First-principles data

r2SCAN predicts that B2 TiCo (Pm-3m) has a B_0 of 161 GPa. In the lab, TiCo (Pm-3m) shows a bulk modulus of 154 GPa.